Computed values

Task: estimate the r2SCAN result for the V-W-Ru compound V2WRu in P4/mmm, no. 123.
Answer: real part of the dielectric constant at a wavelength of 633 nm -1.7 and imaginary part of the dielectric function at 633 nm 39

Task: estimate the HSE12s result for FeSi in Pm-3m (remark: without LO-TO splitting).
Answer: ω_max(Γ) 330 1/cm
Experimentally, FeSi (cubic B20, P213) has a highest zone-centre phonon of 454 cm⁻¹ (single crystal, 4 K, far-infrared reflectivity).

Task: estimate the r2SCAN result for lanthanum uranium sulfide (La2US5) in Pnma, no. 62.
Answer: spontaneous magnetization 0.12 T

Q: What does r²SCAN+rVV10 give for GeSiS in P2221, no. 17?
A: The mass per unit volume is 3.19 g cm⁻³, the energy above the convex hull of competing phases is 98 meV/atom and the energy of cohesion is 4.26 eV/atom.